DFT results

Task: estimate the r²SCAN result for GaAlS3 [Cc, no. 9].
Answer: mean linear thermal expansion coefficient at 300 K 8.570 10⁻⁶/K, mean Grüneisen parameter at 300 K 0.562, heat capacity at constant pressure at 300 K 107.80 J/(mol K) and entropy at 298.15 K 127.95 J/(mol K)

Q: What does r²SCAN give for ordered Al0.5In0.5P [Cm, no. 8]?
A: The mean linear thermal expansion coefficient at 300 K is 3.617 10⁻⁶/K, the mean Grüneisen parameter at 300 K is 0.547, the heat capacity at constant pressure at 300 K is 43.24 J/(mol K) and the entropy at 298.15 K is 52.18 J/(mol K).

Task: estimate the r²SCAN result for Mg4Cu3AgSb4 [P-43m, no. 215].
Answer: mean linear thermal expansion coefficient at 300 K 16.12 10⁻⁶/K, mean Grüneisen parameter at 300 K 1.828, heat capacity at constant pressure at 300 K 293.5 J/(mol K) and entropy at 298.15 K 425.5 J/(mol K)

Q: What does GGA-PBEsol give for B2 YZn [Pm-3m, no. 221]?
A: The mean linear thermal expansion coefficient at 300 K is 12.11 10⁻⁶/K, the mean Grüneisen parameter at 300 K is 1.257, the heat capacity at constant pressure at 300 K is 50.62 J/(mol K) and the entropy at 298.15 K is 83.98 J/(mol K).

Q: What does r²SCAN give for Y3TiB8 [P6/mmm, no. 191]?
A: The mean linear thermal expansion coefficient at 300 K is 6.387 10⁻⁶/K, the mean Grüneisen parameter at 300 K is 1.350, the heat capacity at constant pressure at 300 K is 211.7 J/(mol K) and the entropy at 298.15 K is 171.2 J/(mol K).

Q: What does GGA-PBEsol give for body-centered cubic vanadium (V)?
A: The mean linear thermal expansion coefficient at 300 K is 8.059 10⁻⁶/K, the mean Grüneisen parameter at 300 K is 1.534, the heat capacity at constant pressure at 300 K is 24.59 J/(mol K) and the entropy at 298.15 K is 30.03 J/(mol K).
As measured, it has a linear thermal expansion coefficient of 8.3 10⁻⁶/K (bcc, 296 to 373 K), a Grüneisen parameter of 1.3 (295 K, from tabulated expansion), a heat capacity of 24.89 J/(mol K) (bcc, 298.15 K) and a standard entropy of 28.91 J/(mol K) (bcc, 298.15 K).

Q: What does PET-OMAD-S (machine-learned potential) give for Y3InAg2 [P-3m1, no. 164]?
A: The mean linear thermal expansion coefficient at 300 K is 15.99 10⁻⁶/K, the mean Grüneisen parameter at 300 K is 1.869, the heat capacity at constant pressure at 300 K is 150.42 J/(mol K) and the entropy at 298.15 K is 276.66 J/(mol K).

Task: estimate the GGA-PBEsol result for ordered Ta0.75Nb0.25As [C2, no. 5].
Answer: mean linear thermal expansion coefficient at 300 K 5.982 10⁻⁶/K, mean Grüneisen parameter at 300 K 1.489, heat capacity at constant pressure at 300 K 46.50 J/(mol K) and entropy at 298.15 K 59.00 J/(mol K)

Q: What does GGA-PBEsol give for CuAl [Pmmn, no. 59]?
A: The mean linear thermal expansion coefficient at 300 K is 16.03 10⁻⁶/K, the mean Grüneisen parameter at 300 K is 2.010, the heat capacity at constant pressure at 300 K is 47.26 J/(mol K) and the entropy at 298.15 K is 58.00 J/(mol K).
In the lab, CuAl (body-centred orthorhombic) shows a linear thermal expansion coefficient of 11.9 10⁻⁶/K. In the lab, CuAl (C2/m) shows a heat capacity of 48.2 J/(mol K) (298 K).

Task: estimate the GGA-PBEsol result for rock-salt tin monoselenide (SnSe) [Fm-3m, no. 225].
Answer: mean linear thermal expansion coefficient at 300 K 20.15 10⁻⁶/K, mean Grüneisen parameter at 300 K 2.184, heat capacity at constant pressure at 300 K 50.94 J/(mol K) and entropy at 298.15 K 93.82 J/(mol K)
In the lab, SnSe (Pnma) shows a standard entropy of 88.7 J/(mol K) (298 K). In the lab, SnSe (orthorhombic, Pnma) shows a heat capacity of 12.7 cal/(mol K) (300 K).

Task: estimate the r²SCAN result for VMoIr6 [Fm-3m, no. 225].
Answer: mean linear thermal expansion coefficient at 300 K 6.849 10⁻⁶/K, mean Grüneisen parameter at 300 K 2.589, heat capacity at constant pressure at 300 K 196.48 J/(mol K) and entropy at 298.15 K 270.64 J/(mol K)

Q: What does GGA-PBEsol give for Y3In2Ag [P-3m1, no. 164]?
A: The mean linear thermal expansion coefficient at 300 K is 12.56 10⁻⁶/K, the mean Grüneisen parameter at 300 K is 1.542, the heat capacity at constant pressure at 300 K is 152.52 J/(mol K) and the entropy at 298.15 K is 281.88 J/(mol K).